At the r2SCAN level, BiInSn2S5 (Cmc2_1) shows a refractive index n_a (E ∥ a) of 3.470, a refractive index for light polarized along the b axis of 3.114 and a refractive index n_c (E ∥ c) of 3.296.

At the r2SCAN level, BaGe2P2 (P42mc) shows a refractive index for light polarized perpendicular to the c axis of 3.339 and a refractive index n_c (E ∥ c) of 3.202.

At the r2SCAN level, AgZnGaS3 (Cm) shows a refractive index for light polarized along the b axis of 2.425, a refractive index n for polarisation along θ = 55° from z, φ = 0° from x of 2.464 and a refractive index n for polarisation along θ = 35° from z, φ = 180° from x of 2.482.

At the r2SCAN level, GaSbO4 (I4_1md) shows a refractive index for light polarized perpendicular to the c axis of 1.995 and a refractive index n_c (E ∥ c) of 2.069.

According to r2SCAN, AlSe (P-6m2) has a refractive index for light polarized perpendicular to the c axis of 2.538 and a refractive index n_c (E ∥ c) of 2.224.

According to r2SCAN, Na3VO4·3H2O (R3) has a refractive index for light polarized perpendicular to the c axis of 1.616 and a refractive index n_c (E ∥ c) of 1.647.

At the r2SCAN level, YCuS2 (P2_12_12_1) shows a refractive index n_a (E ∥ a) of 2.666, a refractive index for light polarized along the b axis of 2.867 and a refractive index n_c (E ∥ c) of 2.840.

According to r2SCAN, Ga2Te2S (Imm2) has a refractive index n_a (E ∥ a) of 2.888, a refractive index for light polarized along the b axis of 2.876 and a refractive index n_c (E ∥ c) of 2.690.

According to r2SCAN and r2SCAN+rVV10, Ga3AsTe2Se (Cm) has a refractive index n for polarisation along θ = 35° from z, φ = 0° from x of 3.026, a refractive index for light polarized along the b axis of 3.110 and a refractive index n for polarisation along θ = 55° from z, φ = 180° from x of 3.117.

According to r2SCAN, Hf3SiO8 (I-42m) has a refractive index for light polarized perpendicular to the c axis of 2.107 and a refractive index n_c (E ∥ c) of 2.045.

According to r2SCAN, Ag3(PF6)F2 (C222) has a refractive index n_a (E ∥ a) of 1.583, a refractive index for light polarized along the b axis of 1.574 and a refractive index n_c (E ∥ c) of 1.594.

According to r2SCAN, SrAlGeH (P3m1) has a refractive index for light polarized perpendicular to the c axis of 3.507 and a refractive index n_c (E ∥ c) of 3.092.

According to r2SCAN, P-Cu2WS4 has a refractive index for light polarized perpendicular to the c axis of 2.556 and a refractive index n_c (E ∥ c) of 2.085.

According to r2SCAN and r2SCAN+rVV10, Ag2CuVTe4 (P-42m) has a refractive index for light polarized perpendicular to the c axis of 2.946 and a refractive index n_c (E ∥ c) of 3.137.

According to r2SCAN, SiO2 (C222_1) has a refractive index n_a (E ∥ a) of 1.467, a refractive index for light polarized along the b axis of 1.467 and a refractive index n_c (E ∥ c) of 1.469. In the lab, SiO2 (quartz, P3121) shows a refractive index of 1.54 (in the basal plane, typical value). In the lab, SiO2 (α-quartz, P3121) shows a refractive index of 1.544 (along c, electronic long-wavelength limit, extrapolated from dispersion).

According to r2SCAN and r2SCAN+rVV10, γ-InSe (R3m) has a refractive index for light polarized perpendicular to the c axis of 2.710 and a refractive index n_c (E ∥ c) of 2.643.

At the r2SCAN level, CsCd(NO2)3 (R3) shows a refractive index for light polarized perpendicular to the c axis of 1.696 and a refractive index n_c (E ∥ c) of 1.689.

At the r2SCAN level, Cu2GaAlS4 (I-4) shows a refractive index for light polarized perpendicular to the c axis of 2.586 and a refractive index n_c (E ∥ c) of 2.570.

According to r2SCAN, α′-Ga2S3 (Cc) has a refractive index for light polarized along the b axis of 2.345, a refractive index n for polarisation along θ = 57° from z, φ = 0° from x of 2.346 and a refractive index n for polarisation along θ = 33° from z, φ = 180° from x of 2.388.

At the r2SCAN level, Zn3Se2S (Cc) shows a refractive index n for polarisation along θ = 80° from z, φ = 180° from x of 2.464, a refractive index for light polarized along the b axis of 2.465 and a refractive index n for polarisation along θ = 10° from z, φ = 0° from x of 2.466.

According to r2SCAN, CaSiAs2 (I-42d) has a refractive index for light polarized perpendicular to the c axis of 3.118 and a refractive index n_c (E ∥ c) of 2.987.

At the r2SCAN and r2SCAN+rVV10 level, TiOF2 (C222_1) shows a refractive index n_a (E ∥ a) of 1.858, a refractive index for light polarized along the b axis of 1.803 and a refractive index n_c (E ∥ c) of 2.089.

According to r2SCAN, BaSrTi2N4 (P4mm) has a refractive index for light polarized perpendicular to the c axis of 2.803 and a refractive index n_c (E ∥ c) of 2.587.

According to r2SCAN, wurtzite-stannite Cu2ZnGeS4 (Pmn21) has a refractive index n_a (E ∥ a) of 2.692, a refractive index for light polarized along the b axis of 2.799 and a refractive index n_c (E ∥ c) of 2.837. Experimentally, Cu2ZnGeS4 (I-4) has a refractive index of 2.65 (at 886 nm, variable-angle spectroscopic ellipsometry).

According to r2SCAN, rhombohedral BiAlO3 (R3c) has a refractive index for light polarized perpendicular to the c axis of 2.351 and a refractive index n_c (E ∥ c) of 2.289.

At the r2SCAN level, MgGe(SO4)3 (R3c) shows a refractive index for light polarized perpendicular to the c axis of 1.581 and a refractive index n_c (E ∥ c) of 1.588.

According to r2SCAN, In3Ta3O6(BO3)2 (P-62m) has a refractive index for light polarized perpendicular to the c axis of 2.300 and a refractive index n_c (E ∥ c) of 2.354.

According to r2SCAN, BaSr2Y6O12 (P-6) has a refractive index for light polarized perpendicular to the c axis of 1.970 and a refractive index n_c (E ∥ c) of 1.994.

According to r2SCAN, Ag2MgSiTe4 (I-42m) has a refractive index for light polarized perpendicular to the c axis of 2.772 and a refractive index n_c (E ∥ c) of 2.932.

According to r2SCAN, NaCaAlF6 (P321) has a refractive index for light polarized perpendicular to the c axis of 1.383 and a refractive index n_c (E ∥ c) of 1.382.

At the r2SCAN level, KAs (P212121) shows a refractive index n_a (E ∥ a) of 3.021, a refractive index for light polarized along the b axis of 2.293 and a refractive index n_c (E ∥ c) of 2.277.